First-principles data

compound & symmetry & method & G-modulus [GPa] & modulus of elasticity [GPa] & Poisson's ratio & ρ$_{calc}$ [g/cc] & bulk modulus under hydrostatic loading [GPa] & universal anisotropic index & measured \\
\hline
Cu2ZnSnS4 & Pmn21 & r2SCAN meta-GGA & 31.8 & 83.8 & 0.32 & 4.60 & 76.2 & 0.29 & Cu2ZnSnS4 (ordered kesterite, I-4): bulk modulus 74 GPa (300 K, high-pressure powder XRD); Cu2ZnSnS4 (tetragonal): density 4.55 g/cm³ (calculated from X-ray cell) \\